Calculated properties

Compound; Space group; Case; Method; Result; observed
SrLa2ZrO6; No. 146; -; r2SCAN meta-GGA; "La 5d orbital occupancy per atom 1.2; occupied La 5d band centre relative to the VBM -1.94 eV; La 4f orbital occupancy per atom 0.2; occupied La 4f band centre relative to the VBM -1.03 eV; Zr 4d orbital occupancy per atom 1.8; occupied Zr 4d band centre relative to the VBM -2.34 eV"; -
Y6TeS12; No. 148; -; r2SCAN meta-GGA; compression modulus 69 GPa; -
Ga5N2PAs2; No. 8; -; HSE06 hybrid DFT; calculated energy of the lowest unoccupied state relative to the highest occupied state 0.111 eV; -
SrSc2O4; No. 62; -; r2SCAN meta-GGA; "electron DOS mass mde 0.99 mₑ; Nc at 300 K 2.5e+19 per cm³; energy distance from the lowest conduction band to the next 0.25 eV; hole mass 2.4 mₑ; hole density-of-states effective mass 3.8 mₑ; Nv at 300 K 1.8e+20 per cm³"; -
SiO2; No. 20; -; r2SCAN meta-GGA; "Pugh's ratio B/G 0.72; P-wave velocity VP 5.11 km/s; sound velocity vT (shear mode) 3.56 km/s; mean acoustic wave velocity 3.87 km/s; TD 469 K; κ_min 1.1 W/(m·K)"; "SiO2 (C2/c): mean speed of sound = 5.042 km/s (measured elastic constants); SiO2 (amorphous): longitudinal speed of sound = 5950 m/s (approximate, in silica optical fiber), transverse speed of sound = 3.75 km/s (approximate); SiO2 (quartz, P3121): Debye temperature = 570 K (298 K, from elastic constants, from room-temperature elastic constants)"
Co3Al2Si; No. 123; -; r2SCAN meta-GGA; "bare plasma frequency ωpl 4.73 eV; r.m.s. Fermi speed 5.25 ×10⁵ m/s; ρλ 12.8 ×10⁻¹⁶ Ω m²; min. plasma freq. 4.30 eV; plasma frequency along the direction where it is highest 4.94 eV; best-axis ρλ 11.4 ×10⁻¹⁶ Ω m²"; -
Hf2SnS4Se2; No. 156; at 1 GPa; rev-vdW-DF2; effective mass of electrons 0.46 mₑ; -
Eu2Fe(BO3)2; No. 12; -; r2SCAN+U; "first-neighbor distance r(B–O) 1.37 angstrom; first-neighbor distance r(Fe–O) 2.12 angstrom; first-neighbor distance r(Eu–O) 2.58 angstrom"; -
Tm2OS2; No. 14; -; r2SCAN meta-GGA; "Tm 5d orbital occupancy per atom 1.6; occupied Tm 5d band centre relative to the VBM -3.43 eV; O 2p orbital occupancy per atom 4.9; occupied O 2p band centre relative to the VBM -3.36 eV; S 3p orbital occupancy per atom 4.8; occupied S 3p band centre relative to the VBM -1.86 eV"; -
orthorhombic LaInO3; No. 62; evaluated at temperature T = 600 K; r2SCAN meta-GGA; "κL along a 2.2 W/(m·K); lattice contribution to the b-axis thermal conductivity 2.1 W/(m·K); κ_lat (c axis) 2.2 W/(m·K)"; -
Zr8Co2Pd; C2/m; -; r2SCAN meta-GGA; "electric field gradient Vzz at Co 5.29 ×10²¹ V/m²; (Vxx − Vyy)/Vzz at the Co site 0.68; abs(CQ) for Co 53.7 MHz; highest ν_NQR(Co) 10.9 MHz; electric field gradient Vzz at Pd -6.01 ×10²¹ V/m²; (Vxx − Vyy)/Vzz at the Pd site 0.50"; -
V3SiS6; No. 193; -; r2SCAN meta-GGA; "modulus of rigidity (G) 59.4 GPa; Young's modulus (Y) 138 GPa; ν 0.16; density ρ 3.78 g/cm³; bulk modulus 68.7 GPa; elastic anisotropy index Aᵁ 0.07"; -
C9H15F6N3O3PRe; No. 4; -; r2SCAN+rVV10; "first-neighbor distance r(N–H) 1.02 angstrom; first-neighbor distance r(H–C) 1.09 angstrom; first-neighbor distance r(C–O) 1.16 angstrom; first-neighbor distance r(P–F) 1.61 angstrom; first-neighbor distance r(Re–C) 1.90 angstrom"; -
V2SiO5; Fddd; -; r2SCANh; "largest atom-resolved magnetic moment 1.48 μB; magnetisation μ0M 0.00 T; energetic preference for ferromagnetism over the lowest-lying alternative ordering -113 meV per magnetic atom"; -
Ca2Pd2Zn3; No. 12; -; r2SCAN meta-GGA; elastic constant C46 -0.4 GPa; -
(VO)2F4·3H2O; No. 15; -; r2SCAN+U+rVV10 and HSE06; εs 5.7; -